Computed values

| Compound | Space group | Case | expt. | Method | Remark | Highest zone-center phonon [cm-1] |
|---|---|---|---|---|---|---|
| CaNi7O12 | Im-3 | - | - | r²SCAN+U | has imaginary modes; without LO-TO splitting | 660 |
| Pb$_{2}$O(SO$_{4}$) (dilead oxide sulfate) | C2/m, no. 12 | - | - | r2SCAN meta-GGA | without LO-TO splitting | 1091 |
| C4H6AgN3 | I-42d | - | - | r²SCAN+rVV10 | without LO-TO splitting | 3128 |
| C$_{10}$H$_{18}$N$_{2}$O$_{6}$Zn$_{2}$ | P2$_{1}$/c, no. 14 | - | - | r²SCAN+rVV10 | without LO-TO splitting | 3282 |
| InAlSb$_{2}$ | Pmn2$_{1}$, no. 31 | - | - | DFT (PBEsol) | without LO-TO splitting | 304 |
| YbHg2P2 | P-3m1 | - | - | r2SCAN meta-GGA | without LO-TO splitting | 224 |
| CrWO$_{4}$ | Cmmm, no. 65 | - | - | PBEsol+U | without LO-TO splitting | 800 |
| half-Heusler TiPtGe | F$\bar{4}$3m, no. 216 | - | - | DFT (PBEsol) | without LO-TO splitting | 248 |
| BiB$_{3}$O$_{6}$ (BIBO) | Pca2$_{1}$, no. 29 | - | BiB3O6 (C2): highest zone-centre phonon 1484 cm⁻¹ (single crystal, 300 K, polarized infrared reflectivity) | r2SCAN meta-GGA | without LO-TO splitting | 1328 |
| BaRu2O6 | P-31m | - | - | PBEsol+U | without LO-TO splitting | 647 |
| ZrNbRe2 | #123 | sheared by +3.38% between the [100] and [001] axes | - | HSEsol | without LO-TO splitting | 299 |
| NaLuAs$_{2}$O$_{7}$ | C2, no. 5 | - | - | DFT (PBEsol) | without LO-TO splitting | 885 |
| Ca$_{3}$AlN | Pm$\bar{3}$m, no. 221 | at the lattice parameters of Ca$_{3}$GaN | - | HSE06 hybrid DFT | without LO-TO splitting | 303 |
| Ga$_{5}$P$_{3}$Se$_{3}$ | Pmm2, no. 25 | - | - | PET-MAD-S 1.6 (machine-learned potential) | without LO-TO splitting | 378 |
| In$_{3}$GaSeS$_{3}$ | Pm, no. 6 | (001) biaxial strain, ε = -3% | - | HSE06 hybrid DFT | without LO-TO splitting | 352 |
| Ti$_{3}$Mg$_{2}$ | R$\bar{3}$m, no. 166 | (0001) biaxial strain, ε = -1.6% | - | MACE-MPA-0 (machine-learned potential) | without LO-TO splitting | 280 |